{"formula": "Ba1 Ge1 Zn1", "sg": "Cmcm", "xc": "HISS", "mean atomic volume [Å3/atom]": 27.7, "experiment": "Ba1 Ge1 Zn1 (P63/mmc): volume 27.68 Å³/atom (diffraction)"}
{"formula": "C9H12BrNO3S", "sg": "P-1", "xc": "r2SCAN+rVV10", "me* (DOS) [m0]": 7.7, "effective density of states in the conduction band at 300 K [cm⁻³]": 5.3e+20, "CB1–CB2 separation [eV]": 0.02, "effective mass of holes [m0]": 5.0, "m*_DOS,h [m0]": 6.6, "VB effective density of states at 300 K [cm⁻³]": 4.3e+20}
{"formula": "Hf2Ti2Cd2AlGa", "sg": "Pmm2", "xc": "DFT-HSE06", "computed band gap Eg [eV]": 0.00}
{"formula": "ordered Ba0.125Sr0.5Ca0.375", "sg": "P4/nmm", "xc": "DFT-r2SCAN", "computed band gap Eg [eV]": 0.00}
{"formula": "ordered Ga0.5Al0.5Te", "sg": "Cmc2_1", "xc": "r2SCAN+rVV10", "heat of formation [eV atom⁻¹]": -0.43}
{"formula": "Cu2 Gd1 O4", "sg": "C2/c", "case": "at 600 K", "xc": "DFT-r2SCAN", "κph [W/mK]": 6.7, "monoisotopic lattice thermal conductivity [W/mK]": 6.7, "κL at 100 nm grain size [W/mK]": 4.6, "lattice thermal diffusivity [mm²/s]": 1.9, "CV [MJ/(m³ K)]": 3.48, "heat-capacity-weighted anharmonic phonon linewidth as a percentage of frequency": 2.2}
{"formula": "CaNb2O4", "sg": "Pbcm", "xc": "DFT-r2SCAN", "number of 4d electrons per niobium atom in filled states": 3.3, "occupied Nb 4d band center relative to the valence band maximum [eV]": -3.82, "number of 2p electrons per oxygen atom in filled states": 5.0, "occupied O 2p band center relative to the valence band maximum [eV]": -5.64}
{"formula": "Dy3 Ga1 O6", "sg": "Cmc2_1", "xc": "DFT-r2SCAN", "heat of formation [eV atom⁻¹]": -3.49}
{"formula": "Be1 H6 Rb2 Sr1", "sg": "P-1", "xc": "DFT-r2SCAN", "heat of formation [eV atom⁻¹]": -0.42}
{"formula": "Cu1 O4 P1", "sg": "P2_1/c", "xc": "DFT-r2SCAN", "E_above_hull [meV/atom]": 89, "E_coh per atom [eV atom⁻¹]": 4.68, "theoretical density [g/cm³]": 3.91}
{"formula": "C18H17N3", "sg": "P-1", "xc": "r2SCAN+rVV10", "E_above_hull [meV/atom]": 211, "E_coh per atom [eV atom⁻¹]": 5.05, "theoretical density [g/cm³]": 1.29}
{"formula": "Ag1 Co1", "sg": "P-3m1", "xc": "DFT (LDA)", "density of states N(E) averaged over approximately EF ± 0.4 eV [states/eV per atom]": 0.868, "spin polarization P close to the Fermi level [%]": -55.35, "largest single-site spin moment (m_max) [Bohr magnetons]": 1.667}
{"formula": "ScRh3", "sg": "Pm-3m", "xc": "DFT-r2SCAN", "heat of formation [eV atom⁻¹]": -0.65, "experiment": "formation enthalpy -207 kJ/mol (by direct synthesis calorimetry)"}
{"formula": "Br8 Co2 Cs1 Tl1", "sg": "P-1", "xc": "r2SCAN+U+rVV10", "average electron effective mass [m0]": 22.00}
{"formula": "Mn1 Te2 Zr6", "sg": "P-62m", "xc": "DFT-r2SCAN", "largest atom-resolved magnetic moment [Bohr magnetons]": 2.75, "μ_0M_s [T]": 0.14, "absolute spin polarisation at the Fermi level [%]": 10, "energy advantage of parallel spin alignment over the best alternative arrangement [meV per magnetic atom]": 30}
{"formula": "F6 Mg1 Mn2", "sg": "R-3", "xc": "r2SCAN+U", "remark": "without LO-TO splitting", "ω_max(Γ) [cm^-1]": 516}
{"formula": "Ag1 Au1 Ba2 Bi2", "sg": "P-6m2", "xc": "r2SCAN+rVV10", "solar energy absorption of an opaque layer [%]": 55, "T_vis of a 10 nm film [%]": 22, "width of the photon-energy range with hyperbolic dispersion [eV]": 0.00, "average interband ε₂ between 800 and 2500 nm": 8.7}
{"formula": "C7H4AgBrO3", "sg": "P2_1/c", "xc": "r2SCAN + SOC", "energy separation of the spin-split valence bands [meV]": 0.00, "valence-band spin-splitting coefficient α [eV Å]": 0.00, "conduction-band spin splitting [meV]": 0.00, "spin-splitting parameter α of the conduction band [eV Å]": 0.00}
{"formula": "YP(100) on an AlAs(100) substrate", "xc": "r2SCAN+rVV10", "shortest interatomic distance across the interface [angstrom]": 2.45, "interfacial dipole energy [eV]": -1.38}
{"formula": "neodymium orthoferrite", "sg": "Pnma", "xc": "DFT-PBE", "remark": "4f moments left out", "spin moment of iron [Bohr magnetons]": 3.56, "experiment": "ordered moment 4.57 μB (orthorhombic perovskite, powder, for Fe, neutron diffraction)"}
{"formula": "C16H14N2O4Pb", "sg": "C2/c", "xc": "r2SCAN + SOC", "Eg (r2SCAN+SOC) [eV]": 2.27}
{"formula": "Bi1 In2", "sg": "Cmcm", "xc": "r2SCAN+rVV10", "density of states at the Fermi level [per eV per atom]": 0.44}
{"formula": "Tb1 Tl3", "sg": "Pm-3m", "xc": "DFT-r2SCAN", "shear elastic modulus [GPa]": 18.6, "Young's modulus [GPa]": 50.1, "Poisson's ratio": 0.35, "theoretical density [g/cm³]": 12.1, "incompressibility K [GPa]": 55.6, "AU": 0.26}
{"formula": "calcium thiogallate", "sg": "Cccm", "xc": "DFT-r2SCAN", "highest principal lattice thermal conductivity (LTC) at 300 K from an r2SCAN phonon BTE calculation [W/mK]": 5.44}
{"formula": "ordered PtBr0.5Cl0.5", "sg": "R3m", "xc": "r2SCAN + SOC", "energy separation of the spin-split valence bands [meV]": 13, "valence-band spin-splitting coefficient α [eV Å]": 0.37, "conduction-band spin splitting [meV]": 36}
{"formula": "Ga1 Ni6 Ta1", "sg": "P-6m2", "xc": "DFT-r2SCAN", "ratio of absorption cross-section to particle volume for a small sphere suspended in water at wavelengths of 400 to 700 nm [μm²/μm³]": 11, "ratio of absorption cross-section to particle volume for a small sphere suspended in water at wavelengths of 700 to 1350 nm [μm²/μm³]": 3.4}
{"formula": "Y5CuS4", "sg": "C2/m", "xc": "DFT-r2SCAN", "density of states at the Fermi level [per eV per atom]": 0.43}
{"formula": "Bi1 Cs1 Ga1 H1", "sg": "P3m1", "xc": "DFT-PBEsol", "B0 [GPa]": 23}
{"formula": "Fe1 K2 O8 P2", "sg": "P-3", "xc": "r2SCAN+U", "main component Vzz of the EFG tensor at P [×10²¹ V/m²]": 1.27, "quadrupole asymmetry parameter for phosphorus": 0.88}
{"formula": "C5H4O3", "sg": "P2_12_12_1", "xc": "DFT-HSE06", "computed Eg^dir [eV]": 4.98, "computed Eg (with SOC) [eV]": 4.98}
{"formula": "Au1 Hf3 Ni2 Zn3", "sg": "P-62m", "xc": "DFT-r2SCAN", "reflectivity (450 nm) [%]": 58, "reflectivity (550 nm) [%]": 61, "reflectivity (633 nm) [%]": 53, "reflectivity (650 nm) [%]": 51}
{"formula": "B6 Cr1 Hf1 Ta1", "sg": "I4/m", "xc": "a learned potential, on a structure that the potential relaxed and DFT didn't", "volume after relaxation with a machine-learning interatomic potential instead of DFT [Å3/atom]": 9.51, "formation energy from a machine-learning potential on its own relaxed structure without DFT relaxation [eV atom⁻¹]": -0.369, "machine-learned force field energy above the hull of competing phases (MLFF-optimised geometry, not optimised by DFT) [meV/atom]": 353}